First-principles data

Within DFT (PBEsol), In7HfV7O28(CO4) (Cm) is found to have a bulk modulus B of 84 GPa. Ca3Co8B6 (Fmmm) was studied in DFT (r2SCAN), where its bulk modulus B equals 179 GPa. CdInSbTe (R3m) was studied in SevenNet-0+D3(BJ) (machine-learned potential), where its bulk modulus B equals 40 GPa. Cs6SnO (C2/m) was studied in r2SCAN+rVV10, where its bulk modulus B equals 4 GPa. KRb5Ag2Br4 (C2/m) was studied in hybrid DFT (HSE06), where its bulk modulus B equals 10 GPa. Within AM05, chalcopyrite ZnGeP2 is found to have a bulk modulus B of 81 GPa. Experimentally, it has a bulk modulus of 79 GPa (energy-dispersive x-ray diffraction in a diamond anvil cell). CaPdGa2Si (Cmcm) was studied in DFT (r2SCAN), where its bulk modulus B equals 87 GPa. Within DFT (r2SCAN), ScNi2Si3 (I4/mmm) is found to have a bulk modulus B of 151 GPa. Within DFT (r2SCAN), Ba2PdGe3 (Fmmm) is found to have a bulk modulus B of 55 GPa. BiSnBS4 (P2_1) was studied in r2SCAN+rVV10, where its bulk modulus B equals 24 GPa. RhSnRuO6 (P4_2nm) was studied in DFT (r2SCAN), where its bulk modulus B equals 241 GPa. Within DFT (PBEsol), Co2Pd3Ni4 (C2/m) is found to have a bulk modulus B of 216 GPa. Within DFT (r2SCAN), YPdAg (Cmcm) is found to have a bulk modulus B of 96 GPa. Y2B3C2 (Cmmm) was studied in DFT (r2SCAN), where its bulk modulus B equals 155 GPa. PtAs2 (Pa-3) was studied in rev-vdW-DF2, where its bulk modulus B equals 141 GPa. Measurements on it find a bulk modulus of 224 GPa (cubic pyrite, powder, synchrotron X-ray diffraction in diamond anvil cell). LaRu2Zn2C (P4/mmm) was studied in DFT (r2SCAN), where its bulk modulus B equals 157 GPa. Hf3Ti3CoTe2 (P-62m) was studied in DFT (r2SCAN), where its bulk modulus B equals 131 GPa. Ca2Pd3In (R-3m) was studied in DFT (r2SCAN), where its bulk modulus B equals 88 GPa. Within DFT (r2SCAN), BaTiTeO6 (P312) is found to have a bulk modulus B of 97 GPa. Cr2NiSn3 (Cmmm) was studied in DFT (r2SCAN) (remark: doubtful: the cell is unstable against strain in DFT), where its bulk modulus B equals 87 GPa. Within DFT (r2SCAN), BaPt2Si2 (C2/c) is found to have a bulk modulus B of 112 GPa. Within r2SCAN+rVV10, BaMo6Te3S3 (P-6) is found to have a bulk modulus B of 47 GPa. TaSe (R-3m) was studied in r2SCAN+rVV10, where its bulk modulus B equals 60 GPa. Within r2SCAN+U+rVV10, O3-NiO2 is found to have a bulk modulus B of 86 GPa.